scheelite SrWO4: theory against experiment

Lattice thermal conductivity at 300 K
- calculated, Boltzmann equation in the hybrid HSE06, by the Boltzmann equation in HSE06: 2.57 W/(m K)
- calculated, Boltzmann equation in the hybrid HSE06: 2.57 W/(m K)
- calculated, PET-OMat-S (machine-learned potential): 2 W/(m K)
- calculated, PET-MAD-S 1.6 (machine-learned potential): 3.042 W/(m K)
- calculated, PET-OMAD-S (machine-learned potential): 2.302 W/(m K)
- calculated, DFT-PBEsol: 2.497 W/(m K)
- calculated, Boltzmann equation in r2SCAN: 3.12 W/(m K)
- calculated, Boltzmann equation in PET-MAD, on a structure that the potential relaxed and DFT didn't, by the Boltzmann equation in a learned potential: 3.04 W/(m K)
- calculated, Boltzmann equation in r2SCAN+U: 3.09 W/(m K)
- calculated, DFT-r2SCAN: 3.1 W/(m K)
- lab: 3 W/(m K) (thermal conductivity, single crystal, 298 K)

Formation energy
- calculated, DFT (LDA): -3.001 eV/atom
- calculated, BEEF-vdW: -2.746 eV/atom
- calculated, BLYP: -2.87 eV/atom
- calculated, rVV10: -2.879 eV/atom
- calculated, DFT-PBEsol: -2.71 eV/atom
- calculated, LAK: -2.984 eV/atom
- calculated, revPBE: -2.56 eV/atom
- calculated, BEEF-vdW, with its ensemble's spread: -2.746 eV/atom
- calculated, optB88-vdW: -2.946 eV/atom
- calculated, DFT-HSE06: -2.688 eV/atom
- calculated, PBE0: -2.702 eV/atom
- calculated, r2SCANh: -2.868 eV/atom
- calculated, TM: -2.686 eV/atom
- calculated, r2SCAN+D3: -2.908 eV/atom
- lab: -1639 kJ/mol, or -2.832 eV/atom (formation enthalpy, 298 K, Barin's thermochemical tables)
- lab: -393 kcal/mol, or -2.84 eV/atom (formation enthalpy, 298 K)
- lab: -1621.3 kJ/mol, or -2.8006 eV/atom (formation enthalpy, 298 K)
- lab: -1635 kJ/mol, or -2.8243 eV/atom (formation enthalpy, 298 K)

Entropy at 300 K
- calculated, PET-OMAD-S (machine-learned potential): 143.9 J/(K mol SrWO4)
- calculated, DFT-r2SCAN: 138.2 J/(K mol SrWO4)
- calculated, DFT-PBEsol: 141.8 J/(K mol SrWO4)
- lab: 138 J/(mol K) (standard entropy, tetragonal, 298 K)
- lab: 133.9 J/(mol K) (standard entropy, 298 K)
- lab: 138.07 J/(mol K) (standard entropy, 298 K)
- lab: 134 J/(mol K) (standard entropy, 298 K)

Heat capacity at 300 K
- calculated, PET-OMAD-S (machine-learned potential): 117 J/(K mol SrWO4)
- calculated, DFT-r2SCAN: 115.7 J/(K mol SrWO4)
- calculated, first-order quasi-harmonic phonons in HSE06 (with r2SCAN's k-mesh correction): 115.8 J/(K mol SrWO4)
- calculated, DFT-PBEsol: 116.6 J/(K mol SrWO4)
- calculated, r2SCAN, quasi-harmonic to first order, at constant pressure, with the electrons' part, if any: 115.8 J/(K mol SrWO4)
- lab: 125.5 J/(mol K) (heat capacity, 298 K)

Lattice constant c
- calculated, PBE0: 11.96 Å
- calculated, r2SCAN0: 11.87 Å
- calculated, AM05: 11.96 Å
- calculated, DFT-HSE06: 11.99 Å
- calculated, BEEF-vdW: 12.25 Å
- calculated, revPBE+D3: 12.04 Å
- calculated, optB86b-vdW: 11.95 Å
- calculated, rev-vdW-DF2: 11.96 Å
- calculated, vdW-DF3-opt2: 11.92 Å
- calculated, DFT-PBE: 12.13 Å
- calculated, DFT-r2SCAN: 11.94 Å
- calculated, DFT (LDA): 11.58 Å
- calculated, revTPSS: 11.95 Å
- calculated, DFT-PBEsol: 11.84 Å
- lab: 11.9 Å (tetragonal)

Thermal expansion at 300 K
- calculated, DFT-r2SCAN: 11.8 10⁻⁶/K
- calculated, DFT-PBEsol: 11.75 10⁻⁶/K
- calculated, first-order quasi-harmonic phonons in HSE06 (with r2SCAN's k-mesh correction): 13.8 10⁻⁶/K
- calculated, fully quasi-harmonic phonons in HSE06 (with r2SCAN's k-mesh correction): 15 10⁻⁶/K
- calculated, r2SCAN, quasi-harmonic to first order: 12 10⁻⁶/K
- calculated, PET-OMAD-S (machine-learned potential): 11.54 10⁻⁶/K
- lab: 13.21 10⁻⁶/K (along c, 303 K, quoted from Deshpande and Suryanarayana)

Density
- calculated, derived from the RPA on the volume (on r2SCAN's orbitals): 6.36 g/cm³
- calculated, r2SCAN+U: 6.33 g/cm³
- calculated, HSE06+D3: 6.5 g/cm³
- calculated, r2SCAN+rVV10: 6.44 g/cm³
- calculated, DFT-PBE: 6.099 g/cm³
- calculated, DFT-HSE06: 6.26 g/cm³
- calculated, r2SCANh: 6.36 g/cm³
- calculated, DFT-PBEsol: 6.408 g/cm³
- calculated, DFT-r2SCAN: 6.33 g/cm³
- calculated, HSEsol: 6.52 g/cm³
- lab: 6.354 g/cm³ (scheelite)

Highest zone-center phonon (calculated without LO-TO splitting)
- calculated, revTPSS: 914 cm⁻¹
- calculated, PBE+D3: 906 cm⁻¹
- calculated, PBE+U: 897 cm⁻¹
- calculated, MS2: 933 cm⁻¹
- calculated, DFT-r2SCAN: 933 cm⁻¹
- calculated, DFT-PBEsol: 912.2 cm⁻¹
- calculated, PBEsol, harmonic, on the crystal relaxed again in that: 915 cm⁻¹
- calculated, optB86b-vdW: 910 cm⁻¹
- calculated, DFT-HSE06: 955 cm⁻¹
- calculated, DFT (LDA): 927 cm⁻¹
- calculated, PBE0: 956 cm⁻¹
- calculated, PET-OMAD, harmonic, on a structure that the potential relaxed and DFT didn't: 906 cm⁻¹
- calculated, DFT-PBE: 899 cm⁻¹
- calculated, PET-MAD, harmonic, on a structure that the potential relaxed and DFT didn't: 929 cm⁻¹
- lab: 921 cm⁻¹ (room-temperature Raman scattering)

Static dielectric constant
- calculated, DFT (LDA): 9.51
- calculated, DFT-r2SCAN: 8.671
- calculated, revPBE: 10.4
- calculated, r2SCANh: 8.5
- calculated, HSE06+D3: 8.68
- calculated, DFT-PBE: 9.56
- calculated, HSEsol: 8.79
- calculated, DFT-HSE06: 8.9
- calculated, DFT-PBEsol: 9.43
- calculated, BLYP: 9.57
- calculated, RPBE: 10.7
- calculated, PBE0: 8.84
- calculated, r2SCAN+U: 8.7
- calculated, r2SCAN0: 8.32
- lab: 8.1 (scheelite, ceramic, microwave frequency)

Bulk modulus
- calculated, DFT-r2SCAN: 73.5 GPa
- calculated, PET-OMat-S (machine-learned potential): 62.22 GPa
- calculated, DFT-PBEsol: 71.59 GPa
- calculated, r2SCAN+rVV10: 78 GPa
- calculated, PET-OMAD-S (machine-learned potential): 69.55 GPa
- calculated, r2SCAN+U: 74 GPa
- calculated, the RPA on the bulk modulus (on r2SCAN's orbitals): 70 GPa
- calculated, DFT-HSE06: 67.7 GPa
- lab: 63 GPa (scheelite, powder, ADXRD in diamond-anvil cell)
- lab: 64 GPa